Simulation summary

With r²SCAN shifted to the HSE06 gap, we obtain for tetragonal RbAgC2 [P4/mmm, No. 123] a n∞ of 1.81, an ion-clamped dielectric constant of 3.28, a n at 589 nm of 1.88, a long-wavelength refractive-index anisotropy of 0.401, a birefringence Δn at 589 nm of 0.478 and an Abbe value of 14. With r2SCAN meta-GGA, we obtain for rhombohedral LaMgPt4Ga2 [R-3m, No. 166] an occupation n_4s per Ga atom of 1.2, a DOS-weighted average of E − EF over occupied Ga 4s states of -7.31 eV, an occupation n_4p per Ga atom of 2.4 and a DOS-weighted average of E − EF over occupied Ga 4p states of -3.93 eV. Calculations on melt-quenched amorphous N-Si (45 at.% Si, balance N, 2.986 g/cc) with r²SCAN with HSE06's shift (remark: a learned potential made the glass; this method failed a lab check: refractive index) yield a refractive index n at λ = 633 nm of 2.218. With HSE12, we obtain for the monoclinic ordered SnS0.2Se0.8(100) surface [C2/m, No. 12] (6.0 Å film) a surface EA of 4.0 eV. With r2SCAN meta-GGA, we obtain for the orthorhombic cobalt disilicide(100) surface [Cmce, No. 64] (Co-terminated, with 2 Si beneath) an electron work function of 3.9 eV. Experimentally, CoSi2 (Fm-3m) has a work function of 4.4 eV (approximate mid-value of reported values). With r2SCAN meta-GGA, we obtain for GaAl2C [P63/mmc] a mean atomic volume of 13 Å³/atom. Calculations on orthorhombic Fe2Pt [Immm, No. 71] with r2SCAN meta-GGA yield an absolute value of the spin moment μS at the Fe site (SOC included) of 3.12 μB, an absolute value of the spin moment μS at the Pt site (SOC included) of 0.43 μB and a total spin magnetic moment with spin-orbit coupling of 6.43 μB per formula unit. With r2SCAN meta-GGA, we obtain for tetragonal Cu4CrS4 [I-42m, No. 121] an occupation n_3d per Cu atom of 9.7, a DOS-weighted average of E − EF over occupied Cu 3d states of -2.65 eV, an occupation n_3d per Cr atom of 5.0, a DOS-weighted average of E − EF over occupied Cr 3d states of -2.87 eV, an occupation n_3p per S atom of 4.8 and a DOS-weighted average of E − EF over occupied S 3p states of -4.61 eV. With HSE06 hybrid DFT, we obtain for rhombohedral strontium carbonate [R3m, No. 160] (-1.5% biaxial strain in the (11-20) plane) a mean atomic volume of 13 Å³/atom. In the lab, unstrained SrCO3 (Pnma) shows a volume of 12.95 Å³/atom (diffraction). Calculations on tetragonal silver lanthanum molybdate [I-4, No. 82] (+3% biaxial strain in the (001) plane) with DFT (PBEsol) yield an E_strained − E_unstrained of 9.333 meV per atom and an avg. in-plane stress (+ = tension) of 3.421 GPa. With rVV10, we obtain for monoclinic HPbSeCl [C2/m, No. 12] a lowest zone-centre optic mode frequency (negative when imaginary) of 29.54 cm-1. Calculations on holes in Ba2Cu2TeSF2 [P4mm] with HSE06 + SOC yield a (S²σ/τ)_max at T = 300 K of 5.6 ×10¹⁰ W/(m K² s), a (S²σ/τ)_max at T = 600 K of 18 ×10¹⁰ W/(m K² s) and a (S²σ/τ)_max at T = 900 K of 33 ×10¹⁰ W/(m K² s). Calculations on the dilute limit of Al doping in zeta-dimanganese nitride [Pbcn, No. 60] with r2SCAN meta-GGA (remark: it replaces Mn) yield an enthalpy of dissolution per solute atom at saturation of 1.87 eV and a solute-induced volume change of 0.1 Å³ per solute atom. With r²SCAN+rVV10, we obtain for a Nd2O2Te (101)/hexagonal MoTe2 (0001) junction a separation work of 0.460 J/m², a closest atomic contact across the interface of 3.41 Å and an interface dipole Δ of -1.06 eV. Calculations on orthorhombic BaPd2Al3 [Cmcm, No. 63] with r2SCAN meta-GGA yield a ħω_p (intraband, unscreened) of 3.31 eV, a lowest bare plasma energy over all polarisations of 2.88 eV, a lowest bulk plasmon energy of 11.43 eV, a quasi-static Q_LSPR (−ε1/ε2) at 633 nm of 0.28, a total solar absorptance of an opaque surface of 43 % and a daylight transmittance of a 10 nm film of 33 %. With r²SCAN+U, we obtain for triclinic CuNi2Ti3(PO4)6 [P1, No. 1] a magnetic moment at the Cu site of 0.81 μB.